Simulation summary

## PtSnTe (P213)
r2SCAN results
theoretical density: 10.46 g cm⁻³
E_compound − E_competing phases: 14 meV per atom
atomization energy per atom: 4.29 eV/atom

## cubic barium fluoride (Fm-3m), +1.5% uniaxial strain along [110]
PET-OMAD-S (machine-learned potential) results
average κL at 300 K: 4.831 W/(m K)
Tr(κL)/3 at 300 K with zero isotopic mass variance: 4.839 W/(m K)
experiment: unstrained BaF2 (Fm-3m): thermal conductivity = 11 W/(m K) (single crystal, 300 K)

## YGe2 (Cmcm)
r2SCAN results
theoretical density: 6.02 g cm⁻³
density of states at the Fermi level: 0.399 per eV per atom

## PtBiSb (P213)
r2SCAN results
volume: 24.4 Å³ per atom

## ordered KI0.75Cl0.25 (Pm-3m)
PET-OMAD-S (machine-learned potential) results
remark: doubtful: the cell and its end members may not have kept one structure
energy of mixing ΔE_mix (reference states: KCl and KI, both in space group Fm-3m): 30.75 meV per atom

## Ba(N3)2 (C2/m)
r2SCAN results
static εr: 6.7
experiment: Ba(N3)2 (P21/m): static permittivity = 7.7

## orthorhombic Ni3Sb
r2SCAN results
volume: 12.5 Å³ per atom
experiment: volume = 13.02 Å³/atom (diffraction)

## BaRhGe3 (I4mm)
r2SCAN results
theoretical density: 7.17 g cm⁻³
E_compound − E_competing phases: 10 meV per atom
atomization energy per atom: 4.41 eV/atom
density of states at the Fermi level: 0.35 per eV per atom

## CaMg2AsN (P4/mmm)
DD-r2SCANH with spin-orbit coupling results
calculated band gap: 0.76 eV

## zincblende zinc oxide, +3.6% shear strain between [001] and [110]
GW (G0W0 from PBE) results
calculated band gap: 1.76 eV
experiment: unstrained ZnO (zinc blende, F-43m): band gap = 3.27 eV

## Y3MgN (Pm-3m)
r2SCAN results
ΔEf: -0.82 eV/atom

## YFeNiGeSi (Imm2), double counting: fixed, kelvin: 600
PBEsol+DMFT at 600 K with a fixed double counting results
magnetic-ion contribution to the states at the poorer edge of the DMFT gap (0 if there is no gap or a wide band sets it): 0.0 %

## periclase (magnesium oxide)
GW (G0W0 from PBE) results
calculated band gap: 7.26 eV
experiment: band gap = 7.7 eV (direct, optical)

## KScSeS (P2/m)
HSE06 results
calculated band gap: 2.43 eV

## CsYFe2O8 (P-3m1)
r2SCAN+U results
maximum local magnetic moment: 1.35 μ_B
magnetization: 0.00 T
energy of the lowest non-ferromagnetic order relative to the ferromagnetic state: -6 meV per magnetic atom

## hexagonal cesium magnesium chloride (P63/mmc)
r2SCAN0 results
calculated band gap: 7.88 eV
experiment: band gap = 8.5 eV

## BeBrCl (Cmc21)
r2SCAN+rVV10 results
remark: without LO-TO splitting
highest phonon wavenumber at q = 0 (without LO–TO splitting): 619 cm-1

## KI5O13 (C2)
r2SCAN+rVV10 results
theoretical density: 4.93 g cm⁻³
atomization energy per atom: 2.84 eV/atom

## MgAu2 (I4/mmm)
r2SCAN results
ΔEf: -0.47 eV/atom

## rocksalt lithium iodide
mBJ results
effective mass of electrons: 0.60 m_e

## Ba2Ca2As2O (I4/mmm)
r2SCAN+rVV10 results
theoretical density: 4.65 g cm⁻³
E_compound − E_competing phases: -70 meV per atom
atomization energy per atom: 4.55 eV/atom

## Sr2CdUO6 (P21/c)
HSE06 results
calculated band gap: 3.77 eV

## magnesium antimonide (P-3m1)
PET-MAD-S 1.6+D3(BJ) (machine-learned potential) results
wavenumber of the lowest-lying optical phonon at the Brillouin zone centre (negative if imaginary): 80.16 cm-1

## WMoGe2Si2 (P4mm), (110) surface, 4.6 Å film
PBEsol results
electronic DOS in a window of about ±0.2 eV centered on the Fermi energy: 0.785 states/eV per atom

## LiRuPtGe (Pnma)
PBEsol results
ΔEf: -0.47 eV/atom

## W4Ti (R-3m)
PET-OMAD-S (machine-learned potential) results
remark: without LO-TO splitting
highest phonon wavenumber at q = 0 (without LO–TO splitting): 277 cm-1

## Ne2MoS2 (P3m1)
r2SCAN+rVV10 results
ΔEf: -0.60 eV/atom

## mercury(II) molybdate (C2/c)
r2SCAN results
calculated band gap: 2.57 eV

## rosiaite (lead metaantimonate)
PET-OMAD-S (machine-learned potential) results
bulk modulus K: 97 GPa

## Ba3GeO5 (I4/mcm), +1.5% biaxial strain in the (001) plane
PBE results
calculated band gap: 2.84 eV

## LiSmSe2 (R-3m), carriers: both
PBEsol, with the gap widened to HSE06's results
remark: 4f levels left out
ε∞ (scissor-corrected to the HSE06 gap): 6.4
static dielectric constant ε0 with a scissor correction to the HSE06 gap: 22.3

## B2NP (P-4m2), -1% biaxial strain in the (001) plane
r2SCAN results
volume: 8.5 Å³ per atom